We ran PET-OMat-S (machine-learned potential) on BaSnPCl (space group R3m, No. 160) (remark: without LO-TO splitting) and found that its highest Γ-point phonon frequency is 242 cm^-1.
We ran DFT-r2SCAN on ScRh6As4 (space group P-6m2, No. 187) and found that its density is 9.54 g/cm³, its ΔE vs. competing phases is 22 meV per atom, its cohesive energy (E_coh) is 5.07 eV/atom and its DOS at E_F is 0.50 per eV per atom.
When a P-on-S substitution in Rb2BeS2 (space group Ibam, No. 72) is calculated with the study of a defect (r²SCAN+rVV10, against HSE06's band edges), the ΔE_f of the defect at midgap under optimal growth conditions for its formation is 1.22 eV.
We ran PBEsol+DMFT at 600 K on SrCrO3 (space group P4/mmm, No. 123) (double counting: following, kelvin: 600) and found that its magnetic-ion character at the poorer band edge in DMFT, set to 0 if gapless or if a wide band determines the gap is 0.0 %.
We ran a learned potential, Reuss's bound at 300 K, on a structure that the potential relaxed and DFT didn't on Pt2AlTaO8 (space group Cmm2, No. 35) and found that its bulk modulus in the Reuss approximation at 300 K computed with a machine-learned force field is 247.9 GPa.
We ran DFT-PBEsol on Mg3Hf3Pd2 (space group P4/mmm) and found that its V/N is 19 Å^3/atom.
We ran PET-OMAD-S (machine-learned potential) on orthorhombic OsB2 (space group Pmmn, No. 59) and found that its V/N is 9 Å^3/atom. As measured, it has a volume of 9.14 Å³/atom (diffraction).
We ran DFT-PBEsol on YGa2 (space group P6/mmm, No. 191) (on the lattice of YSi2) and found that its average nearest-neighbor distance ⟨d_NN⟩ is 2.584 Å and its average distance from the Ga site to its 3 nearest neighbors is 2.351 Å.